DFT results

Compound	Space group	expt.	Method	Remark	E_form [eV/atom]
Y5HgSe4	I4/m	-	r2SCAN+rVV10	-	-1.79
Mo2Ru3Ni	P3m1	-	OFR2	doubtful: it includes the strain energy of another functional's geometry	0.11
orthorhombic Li2PbSSe2	No. 36	-	HSE06	-	-0.77
cubic MgWPt6	No. 225	-	r2SCAN	-	-0.47
Ti4ZrSiN2	P-6m2	-	WC	doubtful: it includes the strain energy of another functional's geometry	-1.17
Sr2Pt4Zn3Ga	P-4m2	-	r2SCAN	-	-0.80
Mg3Al2O6	R3m	-	LDA	doubtful: it includes the strain energy of another functional's geometry	-2.94
monoclinic nickel diphosphide	-	formation enthalpy -129.3 kJ/mol (298 K, relative to white phosphorus)	HSE06	-	-0.50
tetragonal CaPt3B	No. 99	-	AM05	-	-0.67
monoclinic Ca2TeO5	No. 15	-	r2SCAN	-	-2.34
trigonal Cs3RbNa2As2	No. 156	-	PBEsol	-	-0.34
D022 tantalum trialuminide	-	formation enthalpy -95.3 kJ/mol (298 K, Knudsen effusion mass spectrometry)	PBEsol	-	-0.32
Cd5Pb3S7Te	Cm	-	PBEsol	-	-0.46
tetragonal Ni2GaAl	No. 123	-	LDA	-	-0.56
Ir5ZnAl4	P4/mmm	-	r2SCAN	-	-0.92
orthorhombic SrTeSe2	No. 31	-	r2SCAN+rVV10	-	-1.15
rhombohedral Ca3MnO4	No. 166	-	r2SCAN	-	-2.86
211 MAX phase Ta2AlC	-	-	vdW-DF2	-	-0.42
monoclinic Ti2Ta3VC4	No. 5	-	PBEsol	doubtful: it relaxed to a cell whose proportions differ from the given one's by over 8%	-0.70
orthorhombic Ba3InAlGe2	No. 44	-	r2SCAN	-	-0.62
tetragonal TiNiSi4	No. 123	-	SCAN+rVV10	-	-0.36
hexagonal cesium dibromoiodide (CsIBr2)	No. 194	-	PET-MAD-S 1.6+D3(BJ) (machine-learned potential)	doubtful: it relaxed to a cell whose proportions differ from the given one's by over 8%	-1.28
TlAu2InTe4	I222	-	r2SCAN	-	-0.22
Mn3Pa2O8	C2/m	-	r2SCAN+U	-	-2.98
tetragonal GaSbOS2	No. 129	-	HSE06+D3(BJ)	-	-0.62
trigonal NbMoSe4	No. 164	-	HSE06+D3(BJ)	doubtful: it includes the strain energy of another functional's geometry	-0.83
Tl2PbMo2O8	R-3m	-	r2SCAN	-	-1.83
trigonal HfNb3V2N6	No. 156	-	PBEsol	-	-1.31
rhombohedral MgSc2SnO6	No. 146	-	r2SCAN	-	-3.05
Y2Be2(BO3)3(OH)·H2O	P1	-	r2SCAN+rVV10	-	-2.72
AuSn	I4/mmm	AuSn (P63/mmc): formation enthalpy -30.5 kJ/mol (at 273 K, by metal solution calorimetry)	PBEsol	-	-0.13
hexagonal TiTaGeC	No. 187	-	r2SCAN	-	-0.72